Q: What does HSE06+D3 give for alpha-Tb?
A: The lattice constant a is 3.562 Å and the lattice constant c is 5.685 Å.
Experiment gives it a = 3.606, c = 5.697 Å (α, 298 K).

Q: What does r2SCAN give for cubic Mo₃As₇ (Im-3m, cubic)?
A: The absorption of a small sphere in water (400 to 700 nm) is 5.6 μm²/μm³ and the absorption of a small sphere in water (700 to 1350 nm) is 4.2 μm²/μm³.

Task: estimate the HISS+SOC result for a slab cut parallel to the (100) plane of LaNiCuSi₂ (thickness: approx. 8 Å, indexing: ordered cell, substitution: Au for outermost Cu).
Answer: computed band gap 0.00 eV

Q: What does PBEsol+DMFT at 600 K with a fixed double counting, paramagnetic give for tetragonal Ho₅Ni₂Bi (I4/mcm, tetragonal) (remark: 4f levels left out; 4f moments left out)?
A: The paramagnet's gap by DMFT is 0.0 eV, the mass enhancement by DMFT is 1.04, the electronic heat capacity coefficient γ by DMFT, per formula unit is 17.7 mJ/(mol K²), the largest instantaneous local moment along one axis by DMFT is 1.03 μB and the paramagnet's largest lasting local moment along one axis by DMFT is 0.04 μB.

Task: estimate the r2SCAN result for orthorhombic Y₂Ru₂Zn (Immm, orthorhombic).
Answer: log moment slope with log volume 4.63 and hydrostatic bulk modulus 108 GPa

Task: estimate the r2SCAN result for trigonal Ba₄Ta₂O₉ (P-3c1, trigonal).
Answer: nearest neighbours (Ta–O) 1.92 Å and nearest neighbours (Ba–O) 2.52 Å

Task: estimate the r2SCAN result for the (311) facet of cubic Ba₂BiScO₆ (Fm-3m, cubic) (outermost layer half a plane of Bi, subsurface BaO₃).
Answer: surface energy 1.07 J/m2

Task: estimate the r2SCAN shifted to the HSE06 gap result for monoclinic Ca₃Be₂(HPO₄)₂(PO₄)₂·4H₂O (P2₁/c, monoclinic).
Answer: refractive index at 589 nm (along c) 1.57, refractive index at 589 nm (along b) 1.58 and refractive index at 589 nm (perpendicular to the bc plane) 1.60
Experiment gives it a refractive index of 1.56 (fransoletite, at 589 nm, least principal value) and a refractive index of 1.566 (fransoletite, at 589 nm, middle principal value).

Q: What does r2SCAN give for interstitial H at the InAs/GaSb(001) interface (1.33×10¹⁴ cm⁻²)?
A: The segregation energy (from the interior of GaSb) is -0.02 eV, the segregation energy (from the interior of InAs) is -0.06 eV and the partition energy (inside InAs less inside GaSb) is 0.04 eV.

Task: estimate the r2SCAN result for hexagonal Ti₂RhPdAl₂ (P-6m2, hexagonal).
Answer: field gradient Vzz (Pd) 7.62 ×10²¹ V/m², field gradient's asymmetry (Pd) 0.00, quadrupole coupling size (Pd) 122 MHz and highest NQR line (Pd) 36.5 MHz

Task: estimate the r2SCAN+rVV10 result for rhombohedral Bi₂Sn₃Se₆ (R-3m, rhombohedral).
Answer: volume 27.9 Å³/atom

Task: estimate the r2SCAN+rVV10 result for monoclinic Li₃Ba₂US₆ (C2/m, monoclinic).
Answer: field gradient Vzz (Ba) -6.75 ×10²¹ V/m², field gradient's asymmetry (Ba) 0.88, quadrupole coupling size (Ba) 38.5 MHz and highest NQR line (Ba) 21.6 MHz

Q: What does r2SCAN+SOC give for CaMoN3 (C2/m) (remark: The undoped crystal's own electrons and holes change the coefficient by 10 μV/K or more up to 10¹⁹ per cm³ at 900 K, and the second set's often at heavier doping and lower temperature too. Those values hang on the gap, and on giving electrons and holes the same relaxation time. r2SCAN usually makes a gap too narrow. HSE06 gives these bands a gap of 1.73 eV)?
A: The undoped conductivity over relaxation time (best conducting, 600 K) is 0.00062 ×10¹⁸ per Ω m s, the undoped conductivity over relaxation time (best conducting, 900 K) is 0.036 ×10¹⁸ per Ω m s, the undoped conductivity over relaxation time (second, 600 K) is 0.00039 ×10¹⁸ per Ω m s, the undoped conductivity over relaxation time (second, 900 K) is 0.025 ×10¹⁸ per Ω m s, the undoped conductivity over relaxation time (third, 600 K) is 7.3e-05 ×10¹⁸ per Ω m s and the undoped conductivity over relaxation time (third, 900 K) is 0.0039 ×10¹⁸ per Ω m s.

Q: What does PBEsol give for hexagonal BaPtP (P-6m2, hexagonal)?
A: The volume is 23.5 Å³/atom.

Task: estimate the rVV10 result for CoCr₂O₄ spinel.
Answer: magnetic moment 0.00 μB/atom
When it is measured, the saturation moment per atom is 0.0257 μB (spinel).

Task: estimate the r2SCAN result for hexagonal CeIr₃B₂ (P6/mmm, hexagonal).
Answer: volume 13.6 Å³/atom
When CeIr3B2 (P6/mmm) is measured, the volume is 13.48 Å³/atom (diffraction).